At the r²SCAN and r²SCAN+rVV10 level, BaAg2HfSe4 in #23 shows an electronic permittivity of 6.83, an ionic permittivity of 6.21, a refractive index of 2.61, a birefringence of 0.114, a reflectance below the gap of 0.199 and an electronic polarisability of 34.9 Å³ per formula unit.
At the HSE06 level, Pb5I2F8 in #160 shows an electronic permittivity of 4.23, a refractive index of 2.06, a birefringence of 0.033, a reflectance below the gap of 0.120 and an electronic polarisability of 36.9 Å³ per formula unit.
According to r²SCAN and HSE06, Cu3Zn(OH)6Cl2 in #166 has an electronic permittivity of 3.22, an ionic permittivity of 3.84, a refractive index of 1.79, a birefringence of 0.023, a reflectance below the gap of 0.081 and an electronic polarisability of 19.2 Å³ per formula unit.
According to revPBE+D3, GaP has an electronic permittivity of 10.1. In the lab, GaP (F-43m) shows an electronic permittivity of 9.1 (300 K).
At the HSE06 level, AgZnPO4 in #14 shows an electronic permittivity of 2.79, a refractive index of 1.67, a birefringence of 0.010, a reflectance below the gap of 0.063 and an electronic polarisability of 8.75 Å³ per formula unit.
At the r²SCAN and r²SCAN+rVV10 level, Tl4O3 in #11 shows an electronic permittivity of 8.53, an ionic permittivity of 28.2, a refractive index of 2.92, a birefringence of 0.061, a reflectance below the gap of 0.240 and an electronic polarisability of 23.1 Å³ per formula unit.
According to HSE06, AgInAl4Se8 in #5 has an electronic permittivity of 5.84, a refractive index of 2.42, a birefringence of 0.024, a reflectance below the gap of 0.172 and an electronic polarisability of 52.1 Å³ per formula unit.
According to r²SCAN+U and HSE06, NbVO4 in #12 has an electronic permittivity of 4.60, an ionic permittivity of 11.4, a refractive index of 2.15, a birefringence of 0.084, a reflectance below the gap of 0.133 and an electronic polarisability of 10.0 Å³ per formula unit.
According to r²SCAN and PBEsol+U, NiAsF in #4 has an electronic permittivity of 28.4, an ionic permittivity of 6.31, a refractive index of 5.32, a birefringence of 3.933, a reflectance below the gap of 0.468 and an electronic polarisability of 9.26 Å³ per formula unit.
According to HSE06, AuCrSe2 in R-3m has an electronic permittivity of 8.82, a refractive index of 2.97, a birefringence of 0.216, a reflectance below the gap of 0.246 and an electronic polarisability of 15.5 Å³ per formula unit.
At the HSE06 level, BaTaNbS6 in #143 shows an electronic permittivity of 7.58, a refractive index of 2.75, a birefringence of 0.580, a reflectance below the gap of 0.218 and an electronic polarisability of 35.9 Å³ per formula unit.
According to HSE06, Gd2HfO5 in #63 has an electronic permittivity of 3.48, a refractive index of 1.87, a birefringence of 0.038, a reflectance below the gap of 0.091 and an electronic polarisability of 13.8 Å³ per formula unit.
According to HSE06, on the structure from r²SCAN+U+rVV10, Cu(BF4)F in Pnma has an electronic permittivity of 2.04.
At the HSE06 level, NdS2 in #14 shows an electronic permittivity of 7.54, a refractive index of 2.75, a birefringence of 0.279, a reflectance below the gap of 0.217 and an electronic polarisability of 10.9 Å³ per formula unit.
According to HSE06, NaLiNi(PO4)F in P21/c has an electronic permittivity of 2.58, a refractive index of 1.61, a birefringence of 0.028, a reflectance below the gap of 0.054 and an electronic polarisability of 7.83 Å³ per formula unit.
At the HSE06 level, BaNb2O3(PO4)2 in R-3c shows an electronic permittivity of 3.56, a refractive index of 1.89, a birefringence of 0.075, a reflectance below the gap of 0.094 and an electronic polarisability of 24.3 Å³ per formula unit.
At the r2SCAN level, BaCdPF in #129 shows an electronic permittivity of 6.47, an ionic permittivity of 10.5, a refractive index of 2.54, a birefringence of 0.572, a reflectance below the gap of 0.190 and an electronic polarisability of 13.9 Å³ per formula unit.
According to HSE06, SrLaMgTaO6 in Pc has an electronic permittivity of 3.96, a refractive index of 1.99, a birefringence of 0.023, a reflectance below the gap of 0.110 and an electronic polarisability of 15.1 Å³ per formula unit.
At the HSE06 level, Li4Be3(PO4)3Br sodalite shows an electronic permittivity of 2.44, a refractive index of 1.56, a birefringence of 0.000, a reflectance below the gap of 0.048 and an electronic polarisability of 20.3 Å³ per formula unit.
At the r²SCAN+rVV10 and PBEsol+U level, AgMnInTe3 in Cm shows an electronic permittivity of 9.84, an ionic permittivity of 2.32, a refractive index of 3.14, a birefringence of 0.034, a reflectance below the gap of 0.267 and an electronic polarisability of 34.8 Å³ per formula unit.
According to HSE06, CrF5 in #57 has an electronic permittivity of 2.53, a refractive index of 1.59, a birefringence of 0.040, a reflectance below the gap of 0.052 and an electronic polarisability of 6.21 Å³ per formula unit.
According to HSE06, MnGa2TeSe3 in P1 has an electronic permittivity of 6.70, a refractive index of 2.59, a birefringence of 0.049, a reflectance below the gap of 0.196 and an electronic polarisability of 28.7 Å³ per formula unit.
According to HSE06, 6H-A phase of Ba3NiSb2O9 has an electronic permittivity of 3.83, a refractive index of 1.96, a birefringence of 0.032, a reflectance below the gap of 0.105 and an electronic polarisability of 24.8 Å³ per formula unit.
At the r2SCAN level, Cs3Ga2F9 in #194 shows an electronic permittivity of 2.20, an ionic permittivity of 4.30, a refractive index of 1.48, a birefringence of 0.004, a reflectance below the gap of 0.038 and an electronic polarisability of 17.3 Å³ per formula unit.
At the HSE06 level, double perovskite Cs2NaFeCl6 in Fm-3m shows an electronic permittivity of 3.02, a refractive index of 1.74, a birefringence of 0.000, a reflectance below the gap of 0.073 and an electronic polarisability of 26.0 Å³ per formula unit.
According to HSE06, Zr6O11 in #25 has an electronic permittivity of 6.03, a refractive index of 2.45, a birefringence of 0.321, a reflectance below the gap of 0.177 and an electronic polarisability of 30.2 Å³ per formula unit.
According to HSE06, Zn5SeS4 in #156 has an electronic permittivity of 5.28, a refractive index of 2.30, a birefringence of 0.020, a reflectance below the gap of 0.155 and an electronic polarisability of 28.3 Å³ per formula unit.
According to r²SCAN+U and HSE06, SrMnO(BO3) in #62 has an electronic permittivity of 3.57, an ionic permittivity of 7.25, a refractive index of 1.89, a birefringence of 0.203, a reflectance below the gap of 0.095 and an electronic polarisability of 9.12 Å³ per formula unit.
According to HSE06, BaRhRuO6 in #149 has an electronic permittivity of 9.39, a refractive index of 3.06, a birefringence of 1.596, a reflectance below the gap of 0.258 and an electronic polarisability of 23.5 Å³ per formula unit.
At the HSE06 level, MgIrF6 in #148 shows an electronic permittivity of 2.40, a refractive index of 1.55, a birefringence of 0.012, a reflectance below the gap of 0.046 and an electronic polarisability of 7.55 Å³ per formula unit.
At the r2SCAN level, GeO2 in #46 shows an electronic permittivity of 2.30, an ionic permittivity of 1.83, a refractive index of 1.52, a birefringence of 0.044, a reflectance below the gap of 0.042 and an electronic polarisability of 4.17 Å³ per formula unit. As measured, GeO2 (P42/mnm) has an electronic permittivity of 4.1 (in the basal plane). As measured, GeO2 (amorphous) has a refractive index of 1.607 (at 589 nm). As measured, GeO2 (hexagonal, P3121) has a size of the birefringence of 0.04.
At the r²SCAN and r²SCAN+rVV10 level, Ba2GeS4 in #11 shows an electronic permittivity of 4.70, an ionic permittivity of 7.96, a refractive index of 2.17, a birefringence of 0.046, a reflectance below the gap of 0.136 and an electronic polarisability of 25.2 Å³ per formula unit.